[DFT (r2SCAN)] γ-Ga [Cmcm, #63]: net magnetization = 0.00 μB/atom
[DFT (r2SCAN)] Hf2TiPb [I4/mmm, #139]: atomic volume = 21.2 Å3/atom
[PET-OMAD-S (machine-learned potential)] rock-salt TlBr: polycrystalline P-wave velocity = 2.146 km/s, speed of sound (shear waves, polycrystal) = 1.000 km/s, Debye temperature from elastic constants = 102.2 K [expt.: TlBr (CsCl type, Pm-3m): longitudinal speed of sound = 2.142 km/s (single crystal, 298 K, Hill average of single-crystal constants, ultrasonic pulse), transverse speed of sound = 1.096 km/s (single crystal, 298 K, Hill average of single-crystal constants, ultrasonic pulse); TlBr (Pm-3m): Debye temperature = 114 K (from elastic constants)]
[r²SCAN+rVV10] NbO2(ClO2) [Pc, #7]: atomic volume = 14.4 Å3/atom
[DFT (PBEsol)] YThS2 [P4/mmm, #123]: electrical resistivity at 300 K = 12.7 μΩ cm
[DFT (r2SCAN)] Pa2Mo2O11 [C2/m]: mass density = 4.71 g/cm3
[r²SCAN+U fit to orders] Ni2Mn3O8 [P63mc], transition: Néel: mean-field Néel temperature T_N from energy mapping = 208 K, Weiss constant from a fit to ordered spin states = -31 K, magnon band width W_mag (fit to spin configurations) = 74 meV, magnon velocity from energy mapping = 3.9 km/s
[DFT (r2SCAN)] rutile VO2 [P42/mnm, #136]: mass density = 4.72 g/cm3, atomization energy per atom = 6.08 eV per atom, total density of states (TDOS) at EF = 0.43 per eV per atom [expt.: density = 4.65 g/cm³ (C4 (rutile type)); VO2 (P21/c): cohesive energy = 5.96 eV per atom (heats of formation)]
[PET-OMat-S (machine-learned potential)] Si5C [I-4m2], N substituting for C, 1 in 5: substitutional energy = -0.49 eV
[DFT (r2SCAN)] MnFe2Ir4 [I4/mmm, #139]: net magnetization = 0.00 μB/atom
[r²SCAN+rVV10] NaAlS2 [I-42d, #122]: static εr = 7.2
[DFT (PBEsol)] ZrSiC2 [R3m, #160]: conduction-band effective mass = 0.49 m_0
[PBE+U] ZnVO3 [Cmcm, #63]: atomic volume = 14.4 Å3/atom
[DFT (r2SCAN)] Li4BaAl [Cmcm, #63]: maximum phonon frequency ω_max at the Gamma point (no NAC) = 332 cm-1, lowest optic-mode frequency ω_opt,min = 52 cm-1, vibrational frequency of barium moving in phase with its own copies = 65 cm-1
[r²SCAN+rVV10] O3-NaRhO2 [R-3m]: net magnetization = 0.00 μB/atom
[r²SCAN+U] SrMn2O4 [P21/m, #11]: atomic volume = 13.3 Å3/atom
[DFT (PBEsol)] chalcopyrite ZnGeAs2 (remark: without LO-TO splitting): highest-frequency Γ mode without LO–TO splitting = 268 cm-1 [expt.: highest zone-centre phonon = 276 cm⁻¹ (room-temperature micro-Raman)]
[r²SCAN+D4] GeS2 [P42/nmc, #137]: mass density = 3.39 g/cm3, E_compound − E_competing phases = 29 meV/atom [expt.: GeS2 (orthorhombic, Fdd2): density = 2.94 g/cm³ (single crystal)]
[r²SCAN+rVV10] AgVO3 [I41md, #109]: net magnetization = 0.00 μB/atom
[PBEsol+DMFT at 600 K with a fixed double counting, paramagnetic] CoNi [P4/nmm], double counting: fixed, kelvin: 600: calculated paramagnetic-phase band gap from dynamical mean-field theory = 0.0 eV, effective mass enhancement from dynamical mean-field theory = 2.3, Sommerfeld constant per formula unit calculated within DMFT = 37.4 mJ/(mol K²), largest dynamically screened local magnetic moment along a single axis in the paramagnetic phase (DMFT) = 1.0 μ_B, maximum instantaneous local moment along a single axis (DMFT) = 1.69 μ_B
[DFT-LDA] BaCd3F8 [Pm-3m, #221] (remark: doubtful: the cell and its end members may not have kept one structure): ΔH_mix relative to CdF2 (Fm-3m) and BaF2 (Fm-3m) = 66.67 meV/atom
[DD-r²SCANH with spin-orbit coupling] LiTlS [P4/nmm, #129]: calculated energy gap = 1.70 eV
[r²SCAN+rVV10] MnVS2 [R3m]: ΔEf = -1.12 eV per atom
[DFT (r2SCAN)] LaNbS4 [C2/c, #15]: mean first-shell distance ⟨R⟩ for the S site = 2.392 angstrom
[DFT (r2SCAN)] LiCuS [P4/nmm]: high-frequency dielectric constant = 6.58, lowest zone-center optical phonon frequency = 97 cm-1, highest Γ-point phonon frequency including LO–TO splitting = 439 cm-1, lowest polar transverse optical phonon frequency ωTO = 100 cm-1, birefringence Δn at zero frequency = 1.27
[r²SCAN+U] CaV3O7 [Pnma, #62]: mass density = 3.53 g/cm3, E_compound − E_competing phases = -1 meV/atom
[DFT (r2SCAN)] HfCu4In [P63mc, #186]: mass density = 10.51 g/cm3, E_compound − E_competing phases = 22 meV/atom, atomization energy per atom = 4.19 eV per atom, total density of states (TDOS) at EF = 0.63 per eV per atom
[DFT (r2SCAN)] RbNiO3 [P63/mmc, #194]: mass density = 4.26 g/cm3, atomization energy per atom = 3.79 eV per atom, total density of states (TDOS) at EF = 0.65 per eV per atom
[DFT (PBE)] Ta2NbC3 [I4/mmm, #139]: ΔEf = -0.64 eV per atom
[r²SCAN+rVV10] MnSbO4 [I41md, #109]: net magnetization = 0.67 μB/atom
[Boltzmann equation in PET-MAD, on a structure that the potential relaxed and DFT didn't] PtZrSe4 [R-3m, #166], temperature: 300: κC/(κP + κC) at 300 K (phonon BTE, ML potential) = 0.0 %, fractional four-phonon scattering rate Γ4/Γ_tot of heat-carrying phonons at 300 K from the Boltzmann transport equation (BTE) using an ML interatomic potential = 5 %, Λ at κ_cum/κL = 0.5 (MLP-based phonon BTE, 300 K) = 108.5 nm
[RPBE] L12 Pt3Al: calculated energy gap = 0.00 eV